Computed values

Measurements on C5H7N11O6 (P-1) find a volume of 9.97 Å³/atom (150 K, diffraction). Within r2SCAN+rVV10, triclinic C5H7N11O6 (P-1) is found to have an atomic volume of 9.5 Å³ per atom.
Electrons in CdZnSi2P4 (I-4) was studied in r2SCAN+SOC, where its maximum power factor per unit relaxation time (PF/τ) at 300 K equals 11 ×10¹⁰ W/(m K² s), its maximum power factor per unit relaxation time (PF/τ) at 600 K equals 33 ×10¹⁰ W/(m K² s) and its maximum power factor per unit relaxation time (PF/τ) at 900 K equals 64 ×10¹⁰ W/(m K² s).
V4CrAl (C2/m) was studied in r²SCAN, where its plasma frequency ωp equals 1.95 eV, its rms Fermi velocity ⟨v_F²⟩^(1/2) equals 1.74 ×10⁵ m/s, its ρ0λ product equals 24.4 ×10⁻¹⁶ Ω m², its minimum plasma frequency equals 1.70 eV, its largest intraband plasma frequency equals 2.36 eV and its resistivity scaling figure of merit ρλ for the best axis equals 17.6 ×10⁻¹⁶ Ω m².
monoclinic Sc6GeSe2S3 (C2/m) was studied in r²SCAN, where its plasma frequency ωp equals 3.87 eV, its rms Fermi velocity ⟨v_F²⟩^(1/2) equals 4.90 ×10⁵ m/s, its ρ0λ product equals 17.2 ×10⁻¹⁶ Ω m², its minimum plasma frequency equals 3.66 eV, its largest intraband plasma frequency equals 4.01 eV and its resistivity scaling figure of merit ρλ for the best axis equals 16.3 ×10⁻¹⁶ Ω m².
Within HSE06+SOC, conduction electrons in K2NiF4-type Ca2GeO4 is found to have a maximum power factor per unit relaxation time (PF/τ) at 300 K of 2.7 ×10¹⁰ W/(m K² s), a maximum power factor per unit relaxation time (PF/τ) at 600 K of 7.6 ×10¹⁰ W/(m K² s) and a maximum power factor per unit relaxation time (PF/τ) at 900 K of 14 ×10¹⁰ W/(m K² s).
Within CCSD(T) embedded in RPA+, diffusion of interstitial platinum in zinc-blende ZnS (q=0) (remark: this method missed its lab check) is found to have a migration energy for three-dimensional diffusion of 1.03 eV.
tetragonal Ba5PbI4 (I4/m) was studied in r2SCAN+rVV10, where its Im ε_inter at ħω = 3 eV equals 3.2 and its Im ε_inter at ħω = 5 eV equals 2.1.
Within r²SCAN, tetragonal MnPd5Ge (P4/mmm) is found to have a logarithmic volume derivative of the magnetic moment of 0.24 and a B of 157 GPa.
Within r²SCAN, thermessaite (K2Al(SO4)F3) (T = 300 K) is found to have a third-order force as a percentage of the second-order force for classical thermal displacements of 15.
Within r2SCAN+rVV10, monoclinic Cs8In2O7 (P21/c) is found to have a m* of holes at 2° from the a-axis of 7.4 m_e and a mh* perpendicular to that direction of 11 m_e.
LaFeSn3 (I4mm) was studied in r²SCAN, where its reflectivity (450 nm) equals 51 %, its reflectivity (550 nm) equals 55 %, its reflectivity (633 nm) equals 55 % and its reflectivity (650 nm) equals 55 %.
Within r²SCAN, monoclinic CaFeO4 (P2/c) (remark: without scattering by spins) is found to have a lattice thermal conductivity along the a axis at 300 K from the Boltzmann transport equation with r2SCAN of 3.31 W/m-K, a BTE-calculated b-direction phonon thermal conductivity κph at 300 K in r2SCAN of 2.06 W/m-K, a c-axis κ_lat at 300 K from first-principles Boltzmann transport (r²SCAN) of 5.41 W/m-K, a mean κ_lat at 300 K with no phonon–isotope scattering (r2SCAN phonon BTE) of 3.57 W/m-K and a lattice contribution to the thermal conductivity at 300 K, maximized over direction (Boltzmann equation, r2SCAN functional) of 5.42 W/m-K.
Within r2SCAN+rVV10, orthorhombic Rb2LiNbTe4 (Fddd) is found to have a principal EFG component Vzz at the Te site of 1.35 ×10²¹ V/m² and an EFG asymmetry (Te) of 0.58.
Within r²SCAN, black dioptase (CuSiO3) is found to have a density of 2.98 g/cm^3 and a cohesion energy of 5.49 eV per atom.
Within HSE, orthorhombic Pb4TeSe3 (Cmmm) is found to have a calculated smallest direct gap of 0.58 eV and a bandgap calculated with spin–orbit coupling (SOC) of 0.00 eV.
Within r2SCAN+rVV10, Pnma LaYO3(110) on I-42d MgGeP2(100) is found to have a work of separation of 1.92 J/m2, a closest atomic contact across the interface of 1.82 Å and an interface dipole potential of -2.75 eV.
When K2Au2SnS4 (P-1) is measured, the band gap is 2.78 eV. triclinic K2Au2SnS4 (P-1) (geometry optimized at the r²SCAN+rVV10 level) was studied in r2SCANh, where its calculated energy band gap equals 2.65 eV.
orthorhombic Hf3B4 (Immm) was studied in r²SCAN, where its highest phonon frequency ω_max equals 734 1/cm, its DOS-weighted average phonon frequency ωav equals 391 1/cm, its Debye temperature from the mean phonon frequency equals 751 K, its largest gap in the phonon spectrum equals 208 1/cm, its zero-point energy (ZPE) equals 72.8 meV/atom and its specific heat at constant volume at 298 K equals 0.219 J/(g K).
tetragonal EuRhGeH (P4/nmm) was studied in r²SCAN, where its ΔHf equals -0.83 eV per atom.
Within r²SCAN, rhombohedral Rb2FeTe3O12 (R-3m) is found to have a magnetization M of 0.00 μB per atom.
Magnesium replacing sodium in monoclinic Na2Te2O5 (C2/c) (Wyckoff position 8f (0.05, 0.02, 0.41)) was studied in r2SCAN with HSE06 band edges, where its emission FWHM at 300 K for hole capture in charge state 0 equals 0.79 eV.
Within r2SCAN+rVV10, amorphous As10Se90 (remark: a learned potential made the glass) is found to have a mean Born effective charge (BEC) on arsenic atoms of 1.55 e and a mean Born effective charge (BEC) on selenium atoms of -0.17 e.
GeMoO4 (P-421m) was studied in r²SCAN, where its maximum on-site magnetic moment equals 0.53 μ_B, its magnetic polarization J equals 0.00 T, its modulus of the electron spin polarization P(EF) equals 39 % and its min(E_non-FM) − EFM equals -37 meV per magnetic atom.
a (11-20)-oriented rhombohedral Ir2CoZn surface (R3m) (t_film = 5.4 Å) was studied in GGA-PBEsol, where its avg. NN distance rNN equals 2.464 Å, its film thickness measured between the outermost atomic centers equals 4.278 Å and its shortest interatomic contact equals 2.411 Å.